Calculations on K$_2$P$_2$O$_5$F$_2$ (C2/c) with r²SCAN yield a vibrational contribution to the entropy at 50 K of 34 J/(mol K), a vibrational contribution to the entropy at 100 K of 94 J/(mol K), a vibrational contribution to the entropy at 200 K of 187 J/(mol K), a vibrational contribution to the entropy at 298 K of 258 J/(mol K), a vibrational contribution to the entropy at 600 K of 411 J/(mol K) and a vibrational contribution to the entropy at 1000 K of 540 J/(mol K). Calculations on Ga$_2$Pt$_9$Fe (P4/mmm) with r²SCAN yield an E$_{hull}$ of 12 meV per atom, an atomisation energy per atom of 5.53 eV per atom, a Fermi-level density of states of 0.64 per eV per atom, a bare Sommerfeld coefficient of 18.1 mJ/(mol K²), a ρ$_{calc}$ of 18.19 g cm⁻³ and an energy of formation including the spin-orbit interaction of -0.380 eV per atom. Calculations on Ni$_{0.4}$W$_{0.3}$B$_{0.2}$P$_{0.1}$ amorphous alloy with r²SCAN (remark: a learned potential made the glass) yield a DOS(E$_F$) of 0.53 per eV per atom and a bare electronic specific heat coefficient of 1.6 ×10⁻⁴ k_B/K per atom. Calculations on Y4Sc3 (I4/mmm) with r²SCAN yield an E$_{hull}$ of 79 meV per atom, an atomisation energy per atom of 4.00 eV per atom, a Fermi-level density of states of 1.06 per eV per atom, a bare Sommerfeld coefficient of 17.43 mJ/(mol K²) and a ρ$_{calc}$ of 3.90 g cm⁻³. With r²SCAN, we obtain for MoNi2Ru (I-4m2) an E$_{hull}$ of 48 meV per atom, an atomisation energy per atom of 5.31 eV per atom, a Fermi-level density of states of 0.85 per eV per atom, a bare Sommerfeld coefficient of 8.04 mJ/(mol K²) and a ρ$_{calc}$ of 10.44 g cm⁻³. With r²SCAN, we obtain for W$_7$Ti (R-3m) an E$_{hull}$ of 3 meV per atom, an atomisation energy per atom of 7.62 eV per atom, a Fermi-level density of states of 0.34 per eV per atom, a bare Sommerfeld coefficient of 6.32 mJ/(mol K²), a ρ$_{calc}$ of 17.49 g cm⁻³ and an energy of formation including the spin-orbit interaction of -0.053 eV per atom. With r2SCAN+rVV10, we obtain for MoW$_3$Te$_2$Se$_6$ (P-6m2) a heat capacity at constant volume (50 K) of 72 J/(mol K), a heat capacity at constant volume (100 K) of 175 J/(mol K), a heat capacity at constant volume (200 K) of 257 J/(mol K), a heat capacity at constant volume (298 K) of 278 J/(mol K), a heat capacity at constant volume (600 K) of 294 J/(mol K) and a heat capacity at constant volume (1000 K) of 298 J/(mol K). With r2SCAN+rVV10, we obtain for Sn$_2$NpNa$_3$Te$_6$ (C2/m) an E$_{hull}$ of 22 meV per atom, an atomisation energy per atom of 3.34 eV per atom, a Fermi-level density of states of 0.33 per eV per atom, a bare Sommerfeld coefficient of 9.2 mJ/(mol K²), a ρ$_{calc}$ of 5.76 g cm⁻³ and an energy of formation including the spin-orbit interaction of -0.812 eV per atom. Calculations on CaIrIn3 (Pnma) with r²SCAN yield an E$_{hull}$ of 35 meV per atom, an atomisation energy per atom of 3.75 eV per atom, a Fermi-level density of states of 0.49 per eV per atom, a bare Sommerfeld coefficient of 5.75 mJ/(mol K²), a ρ$_{calc}$ of 8.14 g cm⁻³ and an energy of formation including the spin-orbit interaction of -0.464 eV per atom. Calculations on IrNiY$_2$B$_2$N$_2$ (P-4m2) with r²SCAN yield an E$_{hull}$ of 0.0 meV per atom, an atomisation energy per atom of 6.55 eV per atom, a Fermi-level density of states of 0.32 per eV per atom, a bare Sommerfeld coefficient of 6.08 mJ/(mol K²), a ρ$_{calc}$ of 8.25 g cm⁻³ and an energy of formation including the spin-orbit interaction of -1.296 eV per atom. Calculations on Sn$_3$Pd$_2$CoMg$_3$ (P-62m) with r²SCAN yield an E$_{hull}$ of 37 meV per atom, an atomisation energy per atom of 3.47 eV per atom, a Fermi-level density of states of 0.32 per eV per atom, a bare Sommerfeld coefficient of 6.84 mJ/(mol K²), a ρ$_{calc}$ of 7.17 g cm⁻³ and an energy of formation including the spin-orbit interaction of -0.370 eV per atom. Calculations on Ba2MnTaS6 (Fm-3m) with r²SCAN yield an E$_{hull}$ of 77 meV per atom, an atomisation energy per atom of 4.89 eV per atom, a Fermi-level density of states of 0.35 per eV per atom, a bare Sommerfeld coefficient of 8.2 mJ/(mol K²), a ρ$_{calc}$ of 5.10 g cm⁻³ and an energy of formation including the spin-orbit interaction of -1.586 eV per atom. With r²SCAN, we obtain for SnGeO$_3$ (C2/c) a heat capacity at constant volume (50 K) of 22.5 J/(mol K), a heat capacity at constant volume (100 K) of 51.0 J/(mol K), a heat capacity at constant volume (200 K) of 82.0 J/(mol K), a heat capacity at constant volume (298 K) of 97.5 J/(mol K), a heat capacity at constant volume (600 K) of 115.5 J/(mol K) and a heat capacity at constant volume (1000 K) of 121.0 J/(mol K). Calculations on CuPd$_6$Cr$_2$ (Fmmm) with r²SCAN yield an E$_{hull}$ of 10 meV per atom, an atomisation energy per atom of 4.08 eV per atom, a Fermi-level density of states of 0.76 per eV per atom, a bare Sommerfeld coefficient of 16.11 mJ/(mol K²) and a ρ$_{calc}$ of 10.38 g cm⁻³. With PBEsol+DMFT, we obtain for Sn$_6$Co$_4$Ca (001) (I-42m) (slab thickness = 4.6 Å) a γ of 62.69 mJ/(mol K²). With PBEsol+DMFT, we obtain for Ru2Rh3Al5 (P4/mmm) a γ of 7.52 mJ/(mol K²). With PET-OMAD-S (machine-learned potential), we obtain for Mo$_3$V (Fm-3m) a softest optical mode frequency at q = 0 (negative if unstable) of 220.6 cm⁻¹, an orientation-averaged linear thermal expansion coefficient α$_L$(300 K) of 5.194 ppm/K, a thermodynamic Grüneisen parameter γ$_{th}$ at room temperature of 1.448, a C$_p$ at room temperature of 92.28 J/(mol K) and an entropy at 298.15 K of 108.16 J/(mol K). With r²SCAN, we obtain for Cu3Au-type InSc$_3$ an E$_{hull}$ of 17 meV per atom, an atomisation energy per atom of 3.98 eV per atom, a Fermi-level density of states of 0.60 per eV per atom, a bare Sommerfeld coefficient of 5.68 mJ/(mol K²) and a ρ$_{calc}$ of 4.48 g cm⁻³. Measurements on InSc3 (hexagonal, P63/mmc) find a density of 4.38 g/cm³. Calculations on Sn$_3$V$_{12}$Sb (Pmmm) with r²SCAN yield an E$_{hull}$ of 16 meV per atom, an atomisation energy per atom of 4.44 eV per atom, a Fermi-level density of states of 0.61 per eV per atom, a bare Sommerfeld coefficient of 23.0 mJ/(mol K²), a ρ$_{calc}$ of 7.33 g cm⁻³ and an energy of formation including the spin-orbit interaction of -0.163 eV per atom. Calculations on La$_2$Ba$_2$Se$_5$ (Cmce) with r2SCAN+rVV10 yield a heat capacity at constant volume (50 K) of 108.0 J/(mol K), a heat capacity at constant volume (100 K) of 180.0 J/(mol K), a heat capacity at constant volume (200 K) of 211.5 J/(mol K), a heat capacity at constant volume (298 K) of 218.7 J/(mol K), a heat capacity at constant volume (600 K) of 223.2 J/(mol K) and a heat capacity at constant volume (1000 K) of 224.1 J/(mol K). With r²SCAN, we obtain for BaSiO$_3$ (P2$_1$2$_1$2$_1$) a heat capacity at constant volume (50 K) of 24.5 J/(mol K), a heat capacity at constant volume (100 K) of 46.0 J/(mol K), a heat capacity at constant volume (200 K) of 72.0 J/(mol K), a heat capacity at constant volume (298 K) of 88.5 J/(mol K), a heat capacity at constant volume (600 K) of 111.0 J/(mol K) and a heat capacity at constant volume (1000 K) of 119.0 J/(mol K). Experiment gives it a heat capacity of 90 J/(mol K) (298 K, National Bureau of Standards tables value). With PBEsol+DMFT, we obtain for NbTa$_2$AsP$_2$ (Amm2) a γ of 2.592 mJ/(mol K²). With PBEsol+DMFT, we obtain for NbO$_2$ (C2/m) a γ of 4.200 mJ/(mol K²). With PBEsol+DMFT, we obtain for GeS2Se2Ti (#156) a γ of 1.398 mJ/(mol K²). Calculations on AlCo$_4$Mn$_3$ (I4/mmm) with r²SCAN yield a heat capacity at constant volume (50 K) of 16.8 J/(mol K), a heat capacity at constant volume (100 K) of 82.4 J/(mol K), a heat capacity at constant volume (200 K) of 154.4 J/(mol K), a heat capacity at constant volume (298 K) of 176.8 J/(mol K), a heat capacity at constant volume (600 K) of 193.6 J/(mol K) and a heat capacity at constant volume (1000 K) of 197.6 J/(mol K). Calculations on Pt$_8$Fe$_2$V (C2/m) with r²SCAN yield an E$_{hull}$ of 43 meV per atom, an atomisation energy per atom of 5.75 eV per atom, a Fermi-level density of states of 0.76 per eV per atom, a bare Sommerfeld coefficient of 19.6 mJ/(mol K²), a ρ$_{calc}$ of 17.71 g cm⁻³ and an energy of formation including the spin-orbit interaction of -0.331 eV per atom. Calculations on Al$_2$CuS$_4$ (P-42m) with r²SCAN yield an E$_{hull}$ of 77 meV per atom, an atomisation energy per atom of 4.20 eV per atom, a Fermi-level density of states of 0.41 per eV per atom, a bare Sommerfeld coefficient of 6.72 mJ/(mol K²) and a ρ$_{calc}$ of 2.89 g cm⁻³. Calculations on SbTe (P-3m1) with r2SCAN+rVV10, quasi-harmonic to first order, at constant pressure, with the electrons' part, if any yield a heat capacity at constant pressure at room temperature (r2SCAN) of 49.8 J/(mol K). Calculations on AgNa$_2$F$_4$ (P2$_1$/c) with r²SCAN yield a vibrational contribution to the entropy at 50 K of 17.5 J/(mol K), a vibrational contribution to the entropy at 100 K of 58.1 J/(mol K), a vibrational contribution to the entropy at 200 K of 137.2 J/(mol K), a vibrational contribution to the entropy at 298 K of 196.0 J/(mol K), a vibrational contribution to the entropy at 600 K of 310.8 J/(mol K) and a vibrational contribution to the entropy at 1000 K of 398.3 J/(mol K). Calculations on NbTiVS$_6$ (Cm) (-0.75% uniaxial strain parallel to [010]) with PBEsol+DMFT yield a γ of 23.202 mJ/(mol K²). Calculations on BaAu6Ge4 (P1) with r²SCAN yield an E$_{hull}$ of 102 meV per atom, an atomisation energy per atom of 3.64 eV per atom, a Fermi-level density of states of 0.29 per eV per atom, a bare Sommerfeld coefficient of 7.6 mJ/(mol K²), a ρ$_{calc}$ of 11.18 g cm⁻³ and an energy of formation including the spin-orbit interaction of -0.188 eV per atom. Calculations on ScLa$_3$Se$_4$ (Cmmm) with r2SCAN+rVV10 yield an E$_{hull}$ of 58 meV per atom, an atomisation energy per atom of 5.58 eV per atom, a Fermi-level density of states of 0.60 per eV per atom, a bare Sommerfeld coefficient of 11.28 mJ/(mol K²) and a ρ$_{calc}$ of 6.17 g cm⁻³.